DFT results

| formula | symmetry | case | method | remark | atomic volume [Å³ per atom] | experiment |
|---|---|---|---|---|---|---|
| H3SBr | R3m | +1.5% [1-100] uniaxial strain | PET-OMat-S+D3(BJ) (machine-learned potential) | - | 15.0 | - |
| barium protactinium antimonide (Ba2PaSb3) | C2/m | - | r2SCAN+rVV10 | - | 37.8 | - |
| antiperovskite InY3C | - | - | PET-OMAD-S (machine-learned potential) | - | 23.0 | - |
| vanadium chromium germanide (V3Cr3Ge2) | R32 | (0001)-plane biaxial strain: +0.8% | r2SCAN | - | 12.5 | - |
| intermetallic TaVAu6 | Cmmm | - | PBEsol | - | 16.6 | - |
| Pb4SSeTe2 | C2 | - | GFN1-xTB (tight binding) | - | 27.8 | - |
| La3Au2 | P4/mbm | - | PBEsol | - | 27.9 | - |
| calcium lanthanum cadmium silicide (CaLaCd2Si2) | Imm2 | - | HSE06 | - | 24.4 | - |
| molybdenum arsenide (Mo2As3) | C2/m | +1% [001] uniaxial strain | PBEsol | - | 17.0 | - |
| Al3GaPNAs2 | Amm2 | - | PET-OMAD-S (machine-learned potential) | - | 18.9 | - |
| gadolinium copper oxide (GdCuO2) | R-3m | - | r2SCAN | - | 16.0 | - |
| Ni5IrGe3 | Amm2 | - | PBEsol | - | 12.0 | - |
| YAuS2 | R-3m | - | r2SCAN | - | 26.7 | - |
| Ca4GeTe2S3 | C2 | -0.8% [100] uniaxial strain | r2SCAN | - | 26.7 | - |
| intermetallic ScPd6Bi | P4/mmm | - | BEEF-vdW | - | 17.3 | - |
| intermetallic Ni4Rh4Pt | I4/mmm | - | r2SCAN | - | 12.8 | - |
| Sr7PoBr12 | R-3 | - | r2SCAN+rVV10 | - | 40.5 | - |
| Pb6Si3C | R3m | - | PET-MAD-S 1.6 (machine-learned potential) | - | 30.1 | - |
| Sn2ZrS4Se2 | P3m1 | P = 3 GPa | rVV10 | - | 22.8 | - |
| C10H10O3 | P-1 | - | r2SCAN+rVV10 | - | 8.8 | volume 9.65 Å³/atom (298 K, diffraction) |
| Al3BC3 | Pnma | - | r2SCAN | - | 11.4 | - |
| intermetallic TiWCo4 | F-43m | - | r2SCAN | - | 12.3 | - |
| bismuth platinum oxide (BiPt6O8) | Pm-3 | - | r2SCAN | - | 12.8 | - |
| lanthanum iron sulfide (La2FeS4) | P-1 | - | HSE06+D3 | - | 23.5 | - |
| attakolite (CaMnAl4SiO20P3H5) | - | - | r2SCAN+U | - | 9.4 | - |
| zirconium tin selenide (ZrSnSe4) | I-4 | - | PBEsol | - | 30.4 | - |
| intermetallic NbPd2 | Cmcm | - | MACE-MPA-0 (machine-learned potential) | - | 16.4 | - |
| Sr2GeAsSb | P-1 | - | PBEsol | doubtful: it relaxed to a cell whose proportions differ from the given one's by over 8% | 30.7 | - |
| Re3Te4Br | P-1 | - | r2SCAN+rVV10 | - | 26.5 | - |
| chromium palladium antimonide (CrPd5Sb) | P4/mmm | - | r2SCAN | - | 16.6 | - |
| intermetallic Ni2RhIr | Cm | - | r2SCAN | - | 12.4 | - |
| vanadium germanide (V5Ge) | Cmmm | - | MACE-MPA-0 (machine-learned potential) | - | 13.3 | - |